Calculations on the Sr-Ca-Zn compound SrCa₂Zn₄ in Immm, No. 71 with r²SCAN yield a resistivity times mean free path along worst axis of 15.0 ×10⁻¹⁶ Ω m².

With Boltzmann equation in r2SCAN, we obtain for defect chalcopyrite mercury gallium sulfide a share of the lattice thermal conductivity that is tunnelling between modes at 300 K by the Boltzmann equation in r2SCAN of 3.00 %, a ratio of the best direction's lattice thermal conductivity to the worst's at 300 K by the Boltzmann equation in r2SCAN of 1.04, a lattice thermal conductivity in its worst direction at 300 K by the Boltzmann equation in r2SCAN of 2.30 W/(m K), a mean width of the phonons, as a share of their frequency, at 300 K by the Boltzmann equation in r2SCAN of 2.00 % and a mean lattice thermal conductivity at 300 K by the Boltzmann equation in r2SCAN of 2.36 W/(m K).

With PBEsol, we obtain for silver aluminium diselenide in P3m1, No. 156 (+1% uniaxial strain along [1-100]) a lowest optical phonon at the zone centre (negative if imaginary) of 51.47 cm⁻¹.

Calculations on Mg8In3Bi2 in Cmmm with r²SCAN yield a colour CIELAB (L*) of 83, a colour CIELAB (a*) of -2, a colour CIELAB (b*) of -3 and a colour CIELAB (C*) of 3.

Calculations on the Ca-Mg-Ag compound Ca₃Mg₂Ag₇ in R3̄m, No. 166 with r²SCAN yield a resistivity times mean free path along worst axis of 16.2 ×10⁻¹⁶ Ω m².

Calculations on La2MgIn3 in Fmmm with r²SCAN yield a colour CIELAB (L*) of 79, a colour CIELAB (a*) of 3, a colour CIELAB (b*) of 4 and a colour CIELAB (C*) of 5.

Calculations on a random alloy of CuAl₀.₅In₀.₅Te₂ in I4̄2d, No. 122 with HSE06 yield a calculated band gap with spin-orbit coupling of 1.39 eV and a calculated gap bowing of 0.34 eV.

Calculations on the magnesium yttrium hafnium oxide MgY₂HfO₆ in R3, No. 146 with PBEsol (remark: doubtful) yield a hole mass (harmonic mean over directions) of 1.428 m_e.

With r2SCAN+rVV10, we obtain for AgBiSn2Se4 in P2/m an elastic constant (C46) of 13.3 GPa.

Calculations on the iron ruthenium phosphide FeRuP in P4/nmm, No. 129 with r²SCAN yield a mean spins with what they induce (Fe) of 2.97 μB.

Calculations on Cs3BO3 in P63/m with MACE-MPA-0+D3(BJ) (machine-learned potential) yield a bulk modulus of 13 GPa.

Calculations on Pm-3m Na3OCl(110) on F-43m GaAs(110) with r2SCAN+rVV10 yield a work of separation of 0.586 J/m², a shortest distance across of 1.80 Å and an interface dipole of -2.01 eV.

With r2SCAN+rVV10, we obtain for the lanthanum bismuth antimonide LaBiSb₂ in P4/mmm, No. 123 a resistivity times mean free path along worst axis of 11.1 ×10⁻¹⁶ Ω m².

With PBEsol+DMFT at 600 K, paramagnetic, we obtain for Cu4Mn3FeIn8O20 in Pmm2 (double counting: following, kelvin: 600) a paramagnet's gap by DMFT of 0.9 eV, a paramagnet's largest lasting local moment along one axis by DMFT of 4.68 μB and a largest instantaneous local moment along one axis by DMFT of 4.71 μB.

Calculations on the Ta-Zn-Al compound Ta₂Zn₃Al in P6₃/mmc, No. 194 with r²SCAN yield a shear modulus of 111 GPa, a Young's modulus of 272 GPa, a Poisson ratio of 0.23, a density of 11 g/cm³, a hydrostatic bulk modulus of 169 GPa and a universal anisotropy index of 0.03.

With r²SCAN, we obtain for the Sc-Mg-Cu compound ScMgCu₄ in F4̄3m, No. 216 a mean Bader basin volume (Sc) of 11.7 Å³, a mean Bader basin volume (Mg) of 6.1 Å³ and a mean Bader basin volume (Cu) of 17.0 Å³.

With r2SCAN+U, we obtain for the silver bismuth cobalt fluoride AgBiCoF₆ in P3̄1c, No. 163 a gap slope with pressure of -68.7 meV/GPa, a calculated gap slope with log volume of 2.26 eV, a calculated least direct gap slope with log volume of 2.73 eV, a log moment slope with log volume of 0.01 and a hydrostatic bulk modulus of 32.9 GPa.

Calculations on TiW2Ir9 in P4/mmm with r²SCAN yield a states at the Fermi level of 0.38 per eV per atom.

With r2SCAN+SOC, we obtain for the Ni-Cu-Zn compound Ni₄Cu₂Zn in C2/m, No. 12 a spin magnetisation of 0.22 T.

With r²SCAN, we obtain for ABW-type AlCsO₄Si a bulk modulus of 52 GPa. Experimentally, AlCsO4Si (Pna21) has a bulk modulus of 42 GPa (293 K, synchrotron powder diffraction to 10 GPa).

With HSE06, we obtain for the calcium aluminum arsenide CaAl₂As₂ in P6₃/mmc, No. 194 (on the lattice of CaTl2As2) a calculated smallest direct gap of 0.338 eV.

With r2SCAN+rVV10 with HSE06 band edges, we obtain for a hcp Os (0001)/trigonal Ge₂As₂Te₅ (0001) stack (remark: this method failed a lab check: a barrier's change between two metals on one substrate) an electron barrier of 0.05 eV and a hole barrier of 0.40 eV.

With r²SCAN, we obtain for the yttrium rhodium silicide YRh₂Si₂ in I4/mmm, No. 139 a net magnetic moment of 0.00 μB per atom.

With r2SCANh, we obtain for K4Ca4AsP3 in I4mm a calculated band gap of 2.53 eV.